Simulation summary

LaPaSi2O8 in I-4m2
functional: r2SCAN
distance to the convex hull: 48 meV/atom
cohesive energy per atom: 6.99 eV atom⁻¹
volumetric mass density: 5.85 g/cm³
formation energy per atom including spin-orbit coupling: -3.464 eV atom⁻¹

FeCoPtNi in Pmmm
functional: MS2
remark: doubtful: it includes the strain energy of another functional's geometry
formation energy from the elements: -0.23 eV atom⁻¹

ordered Hf0.5Ti0.5SeTe in Pm, +1.5% equibiaxial strain in (100)
functional: r2SCAN+D3(BJ)
maximum first-shell bond length around tellurium: 2.889 Å
(100) out-of-plane strain: -0.829 %

Rb3K3HgBr8 in R-3m
functional: r2SCAN+rVV10
Rb 4p PDOS per atom integrated over occupied states: 6.0
centroid of the occupied Rb 4p PDOS (E_VBM = 0): -9.15 eV
K 3p PDOS per atom integrated over occupied states: 6.0
centroid of the occupied K 3p PDOS (E_VBM = 0): -11.81 eV
Hg 5d PDOS per atom integrated over occupied states: 10
centroid of the occupied Hg 5d PDOS (E_VBM = 0): -5.04 eV

cubic pyrochlore Sc2Ge2O7, holes in the valence band
functional: r2SCAN+SOC
S (600 K, doping 1e+18 cm⁻³): 831 uV/K
S (600 K, doping 1e+19 cm⁻³): 632 uV/K
S (600 K, doping 1e+20 cm⁻³): 434 uV/K
S (600 K, doping 1e+21 cm⁻³): 236 uV/K

HfSiS in P4/nmm
functional: r2SCAN
rate of change of the top mode's frequency with pressure: 5.4 cm-1/GPa
−∂ln ν/∂ln V for the topmost phonon mode: 2.10
lowest mode Grüneisen constant from 50 cm-1 upwards: 0.81
K: 140 GPa

Lu2InGa2N5 in I4mm
functional: PBEsol
calculated min. direct gap: 0.289 eV

TbOs2Si2 in I4/mmm
functional: r2SCAN
remark: metallic, and in good metals electrons carry most of the heat
bulk/shear modulus ratio: 1.91
speed of sound (longitudinal): 5.04 km s⁻¹
transverse wave speed cT: 2.80 km s⁻¹
average sound velocity: 3.12 km s⁻¹
Debye temperature (ΘD): 363 K
minimum lattice thermal conductivity κ_min: 0.91 W m⁻¹ K⁻¹

SrCd4Mg in P4/mmm
functional: r2SCAN
lowest zone-centre optic mode frequency (negative when imaginary): 53.81 cm^-1

BaFe2P4O14 in C2/c
functional: PBEsol+DMFT
remark: not the ground state
calculated bandgap energy: 4.57 eV

In3SnSe6 in P21/m
functional: r2SCAN+rVV10
formation energy from the elements: -0.55 eV atom⁻¹

ordered In0.75Ga0.25P in P-43m, (110)-oriented surface, top layer InGaP2, then P, from the bulk band edges
functional: r2SCAN
E_vac − E_VBM: 5.50 eV

TlGa2I3 in I4/mmm
functional: HSE06
calculated direct gap Eg^dir: 2.12 eV
calculated Eg^SOC: 1.96 eV
calculated minimum direct band gap with spin-orbit coupling: 1.96 eV

MgAl2O4 in P3m1, calculated at 300 K
functional: r2SCAN
phonon thermal conductivity in the a direction inside one 100 nm grain: 13 W m⁻¹ K⁻¹
κL ∥ b (within one 100 nm grain): 13 W m⁻¹ K⁻¹
intragrain lattice thermal conductivity along c for a grain size of 100 nm: 12 W m⁻¹ K⁻¹

LiN3 in C2/m
functional: r2SCAN
bulk modulus: 40 GPa
measured: bulk modulus 19.1 GPa (equation of state)

Sr2MnBr6 in R-3, constrained to the Ca2MnBr6 lattice
functional: GW (G0W0 from HSE06)
calculated bandgap energy: 5.75 eV

Ba2CoGe in R3m
functional: PET-OMat-S (machine-learned potential)
V/N: 35.8 A^3/atom

TaMo3B2C2 in Amm2
functional: r2SCAN
remark: metallic, and in good metals electrons carry most of the heat
bulk/shear modulus ratio: 1.55
speed of sound (longitudinal): 7.79 km s⁻¹
transverse wave speed cT: 4.59 km s⁻¹
average sound velocity: 5.09 km s⁻¹
Debye temperature (ΘD): 691 K
minimum lattice thermal conductivity κ_min: 2.0 W m⁻¹ K⁻¹

TiTa2N in P4/nmm, constrained to the TiV2N lattice
functional: HSE06
density of states within about 0.2 eV of the Fermi energy: 0.370 states/eV per atom

BaCa(BO3)F in Cm, (010) surface, ending in O over CaF
functional: r2SCAN
surface energy: 0.92 J m-2

MoSn2S4Se2 in C2/m, +1% biaxial strain in the (001) plane
functional: r2SCAN+rVV10
calculated bandgap energy: 0.00 eV

zinc-blende AlN, aluminum interstitial
functional: r2SCAN with HSE06 band edges
remark: further charges may be stable
(3+/2+) charge transition level above the VBM: 3.66 eV
(3+/2+) charge transition level below the CBM: 0.89 eV
(2+/+) charge transition level above the VBM: 4.19 eV
(2+/+) charge transition level below the CBM: 0.37 eV
(+/0) charge transition level above the VBM: 4.47 eV
(+/0) charge transition level below the CBM: 0.08 eV

LaFe5Ga7 in Imm2
functional: r2SCAN
electric field gradient (EFG) Vzz at lanthanum nuclei: 8.82 ×10²¹ V/m²
asymmetry parameter η of the La EFG tensor: 0.39
La quadrupolar coupling magnitude: 44.0 MHz
position of the highest-frequency peak in the lanthanum NQR spectrum: 9.27 MHz

Tl3PaU2Te6 in C2/m
functional: r2SCAN+rVV10
density of states at the Fermi energy including spin-orbit interaction: 0.36 per eV per atom